Computed values

| compound | symmetry | case | method | remark | result | expt. |
|---|---|---|---|---|---|---|
| NbCd3 | - | thin film exposing the (111) face, with a thickness of about 12 Å | DFT-PBEsol | - | density of states within about 0.2 eV of the Fermi energy 1.050 states/eV per atom | - |
| B2 RuGa | Pm-3m | at 4.5 GPa | DFT-PBEsol | - | cell volume per atom 13 A^3/atom | RuGa (Pm-3m) at ambient pressure: volume = 13.64 Å³/atom (diffraction) |
| YPd2Be3 | Amm2 | - | DFT (r2SCAN) | - | formation energy -0.5 eV atom⁻¹ | - |
| KNaSiF6 | F-43m | - | r²SCAN+U ΔSCF, scaled to measurement | - | estimated position of the lowest-energy 4f–5d absorption of divalent europium 3.34 eV | - |
| Cu/Ru(0001) at −1% strain, 150 °C, 100 Pa | - | - | PBE | - | minimum exchange energy with the second layer 1.28 eV; activation energy of the reaction between O and H atoms 1.08 eV; decimal logarithm of the time required for cleaning, in s -0.01 | - |
| RuIrCuPt | P4mm | - | DFT-PBE | doubtful | Fermi-surface average of v_F 4.287 10⁵ m/s | - |
| orthorhombic GeS | - | 2D slab, 3 ML | rVV10 | - | cleavage energy 0.5 J/m2 | - |
| antifluorite Rb2S | Fm-3m | +0.75% uniaxial strain along [001] | PW91 | - | theoretical smallest valence-to-conduction band gap at the same k-point 2.422 eV | - |
| cotunnite-type SnCl2 | - | - | r²SCAN+rVV10 | - | highest Γ-point phonon frequency without LO–TO splitting 254 1/cm; wavenumber of the most intense Raman band in the 120–400 cm⁻¹ region 202 1/cm; scattering efficiency S of the strongest band at Raman shifts from 120 to 400 cm⁻¹ 634.9 10⁻⁹ per cm and steradian; differential Raman cross-section per unit volume summed over all non-LO lines between 120 and 400 cm⁻¹ 1590.4 10⁻⁹ per cm and steradian; Raman area ratio A_peak/A_total (strongest peak within 120–400 cm⁻¹ over full spectrum) 27 % | - |
| RbCl3 | R-3m | - | DFT (r2SCAN) | - | r2SCAN high-frequency relative permittivity 3.28 | - |
| NaPCO | R3m | - | hybrid DFT (HSE06) | - | theoretical VBM–CBM gap 3.4 eV | - |
| ThGeTe | I4/mmm | - | DFT (r2SCAN) | - | density 8.71 g/cm³; cohesive energy E_c 5.16 eV atom⁻¹; Fermi-level density of states 0.20 per eV per atom | ThGeTe (tetragonal): density = 8.97 g/cm³ (powder, X-ray density) |
| MgGeO3 | R-3c | - | DFT-PBEsol | doubtful | hole effective mass m_h* harmonically averaged over directions 0.898 m₀ | - |
| AgSrLaCl6 | P3 | temperature: 300 | Boltzmann equation in PET-MAD, on a structure that the potential relaxed and DFT didn't | - | average fractional linewidth Γ/ω at T = 300 K from the phonon BTE with an ML potential 10.3 % | - |
| Nb2RuC | P63/mmc | - | DFT-PBEsol | - | min. optical phonon freq. at Γ (imag. as negative) 51.36 1/cm | - |
| Ti2NbGaB4 | P3m1 | - | DFT-PBE | - | density 5.75 g/cm³; energy above the lowest-energy combination of other phases 21 meV/atom; cohesive energy E_c 6.51 eV atom⁻¹; Fermi-level density of states 0.23 per eV per atom | - |